Calculated properties

Formula  Space group  System  Functional  Remark  Result  observed
AgGaGeSe4  I-4  elements: metals  r2SCAN+rVV10  -  minimum swap energy ΔE_swap over pairs of unlike atoms 0.35 eV  -
tetragonal PbTiO3 (100) deposited on As2Se3 (010)  -  -  r2SCAN+rVV10  -  work of separation per unit area 0.51 J m⁻²; shortest nearest-neighbour distance across the interface 2.72 Å; interfacial dipole shift 0.40 eV  -
Ti–Te–O glass (28 at.% Ti, 5.3 at.% Te and 66.7 at.% O)  -  -  DFT (r2SCAN)  a learned potential made the glass  static dielectric constant ε0 26.385  -
CdxPb1−xS (x = 0.75)  P63mc, hexagonal  random substitutional alloy  hybrid DFT (HSE06)  The cell didn't keep the structure that is given, since its atoms moved up to 1.5 Å from their sites, so its values are those of a distorted form  calculated electronic band gap 2.12 eV  -
Si4H8N2S2  C2/c, monoclinic  -1% biaxial strain in the (100) plane  r2SCAN+rVV10  -  mean atomic volume 13.6 Å3/atom  -
Ca2IrCu3  R-3m  -  DFT (r2SCAN)  -  DOS at EF 0.33 per eV per atom  -
YNa2SbTe4  P2/m, monoclinic  -  DFT-LDA  -  calculated electronic band gap 0.89 eV  -
PdTeI2  P-1, triclinic  -  r2SCAN with spin–orbit coupling  The undoped crystal's own electrons and holes change the coefficient by 10 μV/K or more up to 10¹⁸ per cm³ at 300 K, up to 10²⁰ at 600 K and up to 10²⁰ at 900 K, and the second set's often at heavier doping and lower temperature too. Those values, of which some even have their sign reversed, hang on the gap, and on giving electrons and holes the same relaxation time. r2SCAN usually makes a gap too narrow. HSE06 gives these bands a gap of 0.49 eV  intrinsic conductivity per unit relaxation time (σ/τ) at T = 300 K 0.054 ×10¹⁸ per Ω m s; intrinsic conductivity per unit relaxation time (σ/τ) at T = 600 K 0.86 ×10¹⁸ per Ω m s; intrinsic conductivity per unit relaxation time (σ/τ) at T = 900 K 2.9 ×10¹⁸ per Ω m s  -
WO3  P-421m, tetragonal  -  hybrid DFT (HSE06)  -  calculated electronic band gap 2.45 eV  WO3 (phase not stated): band gap = 2.7 eV (indirect, approximate)
ScVxAs1−xO4 (x = 0.25)  I41/amd, tetragonal  random substitutional alloy  DFT (r2SCAN)  -  mean first-shell distance R for V–O pairs 1.70 Å; mean first-shell distance R for As–O pairs 1.68 Å  -
SrCoPdGa  P21/m  2 + 2 superlattice  MACE-MPA-0 (machine-learned potential)  -  heat of formation -0.39 eV per atom  -
Zr–Ta–Al–O glass (18.4 at.% Zr, 10 at.% Ta, 3.9 at.% Al and 67.7 at.% O)  -  -  DFT (r2SCAN)  a learned potential made the glass  static dielectric constant ε0 19.6  -
Pt4La3P4  Immm, orthorhombic  -  DFT (r2SCAN)  -  real dielectric function ε1(633 nm) 3.8; imaginary part of the dielectric function at 633 nm 13  -
CdAgY  C2/m, monoclinic  on the lattice of YAgAl  hybrid DFT (HSE06)  -  calculated electronic band gap 0.00 eV  -
CaPdAu4  F-43m  -  DFT (r2SCAN)  -  heat of formation -0.44 eV per atom  -
Ba4GeSiS8  Pmc21  -  r2SCAN+rVV10  -  heat of formation -1.82 eV per atom  -
ordered Ge0.4375Si0.5625  Pm, monoclinic  interstitial hydrogen (H_i)  hybrid DFT (HSE06)  -  (+1/-1) CTL above the VBM 0.52 eV; (+1/-1) CTL below the CBM 0.47 eV  -
TiZr2SiO8  Imm2, orthorhombic  -  MACE-MPA-0 (machine-learned potential)  -  mean atomic volume 11.3 Å3/atom  -
Nb3Se4  P63/m  -  DFT (r2SCAN)  -  intraband plasma frequency 1.67 eV; √⟨v_F²⟩ 2.16 ×10⁵ m/s; resistivity–mean free path product (ρλ) 47.0 ×10⁻¹⁶ Ω m²; ħω_p,min 0.54 eV; ħω_p (max) 2.80 eV; resistivity scaling figure of merit ρλ for the best axis 17.5 ×10⁻¹⁶ Ω m²  -
Bi2Te3-type In2Te3  -  -  r2SCAN with spin–orbit coupling  The undoped crystal's own electrons and holes change the coefficient by 10 μV/K or more up to 10²¹ per cm³ at 300 K, up to 10²¹ at 600 K and up to 10²¹ at 900 K, and the second set's often at heavier doping and lower temperature too. Those values hang on the overlap, and on giving electrons and holes the same relaxation time. r2SCAN can close a real gap. HSE06 gives these bands no gap  Seebeck coefficient Sa of the undoped material at 300 K -5 μV/K; Seebeck coefficient Sa of the undoped material at 600 K -13 μV/K; Seebeck coefficient Sa of the undoped material at 900 K -22 μV/K; undoped thermopower at 300 K with ∇T along c 13 μV/K; undoped thermopower at 600 K with ∇T along c 24 μV/K; undoped thermopower at 900 K with ∇T along c 30 μV/K  -
Mn5Mo5Si6  Amm2, orthorhombic  -  r2SCAN with spin–orbit coupling  -  E_MAE 0.13 meV per magnetic atom; magnetic hardness parameter 1.08; upper bound on (BH)_max 106 kJ/m³; total spin magnetisation (μ₀M_spin) 0.73 T  -
CoLaTeO6  P312, trigonal  at 600 K  r2SCAN+U  -  lattice contribution to the thermal conductivity parallel to a 5.0 W/m-K; κ_lat (b axis) 5.0 W/m-K; κ_lat (c axis) 4.0 W/m-K  -
hcp Ho  -  -  AM05  -  C33 91.0 GPa; C44 27.9 GPa; C66 28.1 GPa  C33 = 79.6 GPa (295 K, measured values compiled by Hearmon), C44 = 26.1 GPa (hcp, 300 K)
DyPd2Si  Pnma  -  DFT (r2SCAN)  -  bulk modulus 138 GPa  -
Co substituting for Ti at the C54-TiSi2(010)/Si(001) interface  -  1.35×10¹⁴ per cm²  hybrid DFT (HSE06)  another sort of site lies lower; an idealized interface; the same calculation in r2SCAN failed its lab check  Schottky barrier height change for electrons relative to the clean interface 0.15 eV  -
Mg2CaSbAs  P3m1, trigonal  -  r2SCAN and r2SCAN+rVV10  signs depend on the cell's orientation  optical-phonon contribution to the Pockels tensor element r33 0.63 pm/V; optical-phonon contribution to the Pockels tensor element r22 -0.12 pm/V; optical-phonon contribution to the Pockels tensor element r51 0.16 pm/V; optical-phonon contribution to the Pockels tensor element r13 0.06 pm/V  -
SrMg2Cu4  I4/mcm  -  DFT (r2SCAN)  -  real dielectric function ε1(633 nm) -10; imaginary part of the dielectric function at 633 nm 8.6  -
AgSrSb  P-62m, hexagonal  -  r2SCAN+rVV10  -  shear modulus G 30.2 GPa; modulus of elasticity in tension 75.8 GPa; transverse contraction ratio 0.26; mass density 6.53 g/cm³; bulk modulus 51.1 GPa; universal anisotropy index (5G_V/GR + KV/KR − 6) 0.27  -
In2Cu2TeS3  C2, monoclinic  copper vacancy (VCu), in the growth that favours it most  r2SCAN with HSE06 band edges  -  ΔEf(q = 0) with the Fermi energy at the VBM 0.82 eV; ΔEf(q = -1) with the Fermi energy at the VBM 0.87 eV  -
Ga3Pt2Mg3  Cmcm, orthorhombic  -  DFT (r2SCAN)  -  unscreened intraband plasma energy 5.30 eV; unscreened plasma energy (minimum over polarisation directions) 4.06 eV; lowest plasmon energy 14.63 eV; plasmonic quality factor −ε1/ε2 at 633 nm 1.0; solar energy absorption of an opaque layer 27 %; luminous transmittance T_lum for a 10 nm thin film 30 %  -
VMgY2O6  P21/c, monoclinic  (001) face, terminated by 2 O over MgV, from the bulk band edges  hybrid DFT (HSE06)  -  surface IP 6.04 eV  -
Ta2ThO7  C2/m, monoclinic  hole carriers  HSE06 with spin–orbit coupling  -  maximum S²σ/τ at 300 K 11 ×10¹⁰ W/(m K² s); maximum S²σ/τ at 600 K 16 ×10¹⁰ W/(m K² s); maximum S²σ/τ at 900 K 18 ×10¹⁰ W/(m K² s)  -